At the DFT-PBEsol level, TiCd [P4/nmm, No. 129] ((001) biaxial strain, ε = +3%) shows an average volume per atom of 18.6 Å³ per atom. When unstrained TiCd (P4/nmm) is measured, the volume is 18.88 Å³/atom (diffraction).

At the PBE+D3(BJ) level, beta-Sn ((001) biaxial strain, ε = +1%) shows an average volume per atom of 27.5 Å³ per atom. As measured, unstrained Sn (I41/amd) has a volume of 27.06 Å³/atom (298 K, diffraction).

According to DFT-r2SCAN, Sr2HgGe [Fm-3m, No. 225] has an average volume per atom of 29.7 Å³ per atom.

According to DFT-PBEsol, zinc-blende ZnSe ((001) biaxial strain, ε = +2%) has an average volume per atom of 22.6 Å³ per atom. When unstrained ZnSe (F-43m) is measured, the volume is 22.55 Å³/atom (diffraction).